DFT results

LuPtGa (space group Pnma)
functional: DFT-r2SCAN
nearest neighbours (Pt–Ga): 2.56 Å
nearest neighbours (Lu–Pt): 2.86 Å

anhydrous magnesium sulfate (space group F-43m)
functional: DFT-r2SCAN
bulk modulus: 68 GPa
expt.: MgSO4 (Cmcm): bulk modulus = 64.11 GPa (neutron powder diffraction to 6.4 GPa at room temperature)

dipotassium peroxide (space group Immm)
functional: DFT-r2SCAN
energy above hull: 0.0 meV/atom
cohesive energy: 3.03 eV/atom
density: 2.42 g/cm³
expt.: K2O2 (Cmce): density = 2.4 g/cm³

Te50Se39Sb11 glass
functional: r²SCAN+rVV10
remark: a learned potential made the glass; this method failed its lab check; its conductivities tend to be low
Allen-Feldman thermal conductivity (600 K): 0.152 W/(m K)

Fe2CoPtN (space group P4/mmm)
functional: r²SCAN + SOC
magnetic anisotropy constant: -4.05 MJ/m³
magnetic anisotropy energy: -0.47 meV per magnetic atom
spin magnetisation: 1.60 T

MoPt2Ag (space group P4/mmm)
functional: DFT-r2SCAN
states at the Fermi level: 0.56 per eV per atom

θ-aluminum(III) oxide (space group C2/m), H_{i}-H_{i} pair
functional: DFT-HSE06
transition level above valence band (+2/0): 3.45 eV
transition level below conduction band (+2/0): 3.12 eV
transition level above valence band (0/-2): 5.07 eV
transition level below conduction band (0/-2): 1.50 eV

La3AlO (space group Pm-3m), (110) surface, ending in 2 La over LaAlO
functional: r²SCAN+rVV10
work function: 2.80 eV

C2/c Y2SiO5(11-1) on Fm-3m Li3Sb(111)
functional: r²SCAN+rVV10
work of separation: 1.22 J/m²
shortest distance across: 1.88 Å
interface dipole: -1.16 eV

BiCu3Se4 (space group Pmn21)
functional: DFT-r2SCAN
bulk modulus: 63 GPa

LaPt3P (space group P4mm)
functional: DFT-r2SCAN
plasma frequency: 3.84 eV
rms Fermi velocity: 4.43 ×10⁵ m/s
resistivity times mean free path: 16.0 ×10⁻¹⁶ Ω m²
lowest plasma frequency: 3.74 eV
highest plasma frequency: 4.03 eV
resistivity times mean free path along best axis: 15.4 ×10⁻¹⁶ Ω m²

Ba2MgBiSb(010) slab (space group Cmc2_1), outermost layer Ba, subsurface Bi, from the bulk band edges
functional: r²SCAN+rVV10
surface electron affinity: 2.18 eV

Y2Fe14B (space group P4_2/mnm)
functional: DFT-PBEsol
spin moment of Y: 0.16 μB
spin moment of Fe: 2.53 μB
spin moment of B: 0.12 μB
expt.: ordered moment = 2.25 μB (for Fe, 16k1 site, neutron diffraction)

BaZr2F11 (space group Ibam)
functional: DFT-r2SCAN
density: 3.50 g/cm³

KBaSb (space group P-62m)
functional: N12
hole mass (harmonic mean over directions): 0.184 m_e
shear modulus (Hill average): 11.94 GPa
Young's modulus (Hill average): 30.14 GPa
elastic constant C11: 34.82 GPa
elastic constant C12: 14.56 GPa

indium thioiodide (space group Pmmn)
functional: DFT-HSE06
theoretical band gap: 2.22 eV

ordered Ba0.5Sr0.5PdGa (space group P-3m1)
functional: DFT-r2SCAN
unscreened plasma energy of free electrons: 4.46 eV
least unscreened plasma energy over polarisations: 2.80 eV
lowest plasmon: 6.23 eV
plasmonic quality −ε1/ε2 at 633 nm: 1.2
sunlight absorbed by an opaque piece: 35 %

Sr2Bi2O5 (space group Pnma)
functional: DFT-HSE06
volume: 19.2 Å³/atom

copper(II) metavanadate (space group P-1)
functional: DFT-HSE06
sizes of the largest moments within atomic spheres (Cu): 0.75 μB
expt.: ordered moment = 0.7 μB (triclinic, for Cu, 0 K, powder neutron diffraction with NMR extrapolation)

RbK2GaAs2 (space group Ibam)
functional: r²SCAN+rVV10
electron density of states mass: 0.15 m_e
effective density of conduction states at 300 K: 1.5e+18 per cm³
distance to the next conduction band: 1.20 eV
hole mass: 1.4 m_e
hole density of states mass: 2.2 m_e
effective density of valence states at 300 K: 8.4e+19 per cm³

Cs2Ca2US6 (space group C2/m)
functional: r²SCAN+rVV10
quadrupole coupling size (Ca): 1.04 MHz
highest NQR line (Ca): 0.223 MHz
field gradient Vzz (U): 6.93 ×10²¹ V/m²
field gradient's asymmetry (U): 0.07

Ba2Bi2O5 (space group P21/c), Ni on Bi's site, in the growth that favours it most
functional: r²SCAN with HSE06 band edges
formation energy with Fermi level at valence band top (charge 0): 1.48 eV
formation energy with Fermi level at valence band top (charge -1): 2.82 eV
formation energy with Fermi level at valence band top (charge -2): 5.39 eV

Na2PuS3 (space group C2/m)
functional: DFT-r2SCAN
energy above hull: 0.0 meV/atom
cohesive energy: 4.07 eV/atom
density: 4.65 g/cm³
formation energy with spin-orbit coupling: -1.710 eV/atom

C12H14N4O6Zn (space group P-1), 1 GPa
functional: HSE06+D3(BJ)
remark: doubtful
hole mass (harmonic mean over directions): 3.554 m_e